Simulation summary

compound & symmetry & method & remark & result & experiment \\
\hline
perovskite ScCrO3 & - & r2SCAN+U & - & largest local moment 2.36 μ_B; μ0M 0.00 T; E(lowest non-FM order) − E(FM) -14 meV per magnetic atom & ordered moment 2.7 μB (for Cr, 1.5 K, neutron powder diffraction) \\
Nb2CoB2 & P4/mbm & DFT (r2SCAN) & - & largest local moment 1.70 μ_B; μ0M 0.42 T; magnitude of the spin polarisation P at the Fermi energy 6 %; E(lowest non-FM order) − E(FM) 18 meV per magnetic atom & - \\
Mg3RuO5 & C2/m, #12 & DFT (r2SCAN) & - & largest local moment 1.14 μ_B; μ0M 0.00 T; E(lowest non-FM order) − E(FM) -5 meV per magnetic atom & - \\
PbFe7Sc15InS32 & Cm, #8 & DFT (r2SCAN) & the magnetic order is undecided & largest local moment 3.35 μ_B; μ0M 0.04 T & - \\